With LAK, we obtain for MgMnF4 (Cmmm, orthorhombic) a magnetic moment of 0.8 μB/atom.
Calculations on HfSnS3 (Pnma, orthorhombic) with DFT-r2SCAN (remark: without LO-TO splitting) yield a highest zone-center phonon of 332 cm-1.
With DFT-HSE06, we obtain for Y2GeCl2 (P-3m1, trigonal) a calculated least direct gap of 0.98 eV.
With PET-OMAD-S (machine-learned potential), we obtain for Mg8SnGe3 (Pm-3m) a shear modulus (Hill average) of 31.61 GPa, a Young's modulus (Hill average) of 77.55 GPa, a highest zone-centre vibration of the computed cell of 307.2 cm⁻¹, an energy of mixing from Mg2Ge and Mg2Sn in the Fm-3m structure of 11.73 meV/atom, a Poisson's ratio (Hill average) of 0.227 and a longitudinal speed of sound in a polycrystal of 5.227 km/s.
Calculations on an isolated sheet of BN (P-6m2, hexagonal) (3 layers thick) with DFT (LDA) yield a cleavage energy of 0.2 J/m2.
With DFT-r2SCAN, we obtain for NbTa2CN2 (P-6m2, hexagonal) (with the lattice vectors of NbW2CN2) a density of states within about 0.2 eV of the Fermi level of 0.358 states/eV per atom.
In experiments on Mo2N (I41/amd), the volume is 11.76 Å³/atom (diffraction). With DFT-r2SCAN, we obtain for Mo2N (P42/mnm, tetragonal) a volume of 12 Å³/atom.
Calculations on Li6MgPb2 (P3m1, trigonal) with DFT-r2SCAN yield a shear modulus of 24.8 GPa and a Young's modulus of 58 GPa.
With MS2, we obtain for Au a density of states within about 0.2 eV of the Fermi level of 0.279 states/eV per atom and a mean Fermi velocity of 13.52 10⁵ m/s.
In the lab, BiTh2N2 (I4/mmm) shows a density of 10.3 g/cm³ (U2N2Sb type, body-centered tetragonal, X-ray density). With r2SCAN+rVV10, we obtain for BiTh2N2 (I4/mmm, tetragonal) a density of 10.10 g/cm³, an energy above competing phases of -162 meV/atom, a cohesive energy of 6.72 eV/atom and a states at Fermi level of 0.16 per eV per atom.
With phonons alone in PBEsol, at 300 K, we obtain for Li2Be3Si (P63/mmc) a mean free path of electrons at 300 K of 31.7 nm.
Calculations on BaBeGeO4 (I-4, tetragonal) with DFT-r2SCAN yield a static dielectric constant of 9.
Experimentally, Fe4O3(AsO4)2 (P-1) has a volume of 11.08 Å³/atom (diffraction). Calculations on angelellite (Fe4O3(AsO4)2) (P-1) with DFT-r2SCAN yield a volume of 11 Å³/atom.
Calculations on K2YScSe4 (R-3m, rhombohedral) with DFT-HSE06 yield a calculated least direct gap of 3.15 eV.
With PBE+D3, we obtain for berndtite (SnS2) (P-3m1, trigonal) (+0.8% isotropic strain within the (0001) plane) a volume of 24 Å³/atom.
With DFT-r2SCAN, we obtain for AgCuSn2 (P-3m1, trigonal) a lowest optical phonon at the zone centre (negative if imaginary) of 90.30 cm⁻¹.
Calculations on the (100) facet of tetragonal MoO2 (7.0 Å slab) with optB88-vdW (remark: doubtful: it includes the strain energy of another functional's geometry) yield a surface energy of 1.6 J/m2.
Calculations on CaHgCd (P-6m2) with DFT-r2SCAN yield a volume of 25 Å³/atom.
Calculations on RbCl2 (I4/mmm, tetragonal) with DFT-r2SCAN yield a volume of 35 Å³/atom.
With DFT-r2SCAN, we obtain for Lu3Pd4 (R-3, rhombohedral) a density of 11.68 g/cm³, an energy above competing phases of -7 meV/atom, a cohesive energy of 5.17 eV/atom and a states at Fermi level of 0.36 per eV per atom.
With DD-RSH-CAM with spin-orbit coupling, we obtain for CsLiCl2 (P4/nmm, tetragonal) a calculated band gap of 8.8 eV.
With DFT-PBEsol, we obtain for an isolated sheet of TaSe2 a density of states within about 0.2 eV of the Fermi level of 0.793 states/eV per atom.
Calculations on an isolated sheet of Hf2ZrS4Te2 (C2/m, monoclinic) (2 layers thick) with PBE+D3(BJ) yield a cleavage energy of 0.4 J/m2.
With BLYP+D3(BJ), we obtain for Na3Li3Sb2 (P-6m2) a hole mass (harmonic mean over directions) of 0.413 m_e.
With GFN1-xTB (tight binding), we obtain for InP (+2% [111] uniaxial strain) an energy relative to the unstrained cell of 2.869 meV/atom and a uniaxial stress, positive in tension of 1.752 GPa.
With DFT-PBE, we obtain for ScAsTe (P4/nmm, tetragonal) a volume of 22 Å³/atom.
Calculations on HfSnTe4 (I-4, tetragonal) with r2SCAN+rVV10 yield a calculated band gap of 0.3 eV.
Calculations on KAlGe (P-6m2, hexagonal) with DFT-r2SCAN yield a density of 2.65 g/cm³, an energy above competing phases of 53 meV/atom and a cohesive energy of 3.00 eV/atom.
Calculations on Ru3Rh (P-6m2, hexagonal) with DFT-r2SCAN (remark: without LO-TO splitting) yield a highest zone-center phonon of 264 cm-1.
Calculations on Sn2SeI2 (P-3m1, trigonal) with r2SCAN+rVV10 yield a magnetic moment of 0.0 μB/atom.
With r2SCAN+rVV10, we obtain for CsBiSnSe3 (P3m1, trigonal) a volume of 31 Å³/atom.
Calculations on MgMn3Te4 (P63/mmc) with DFT-r2SCAN yield a density of 5.80 g/cm³ and a cohesive energy of 3.22 eV/atom.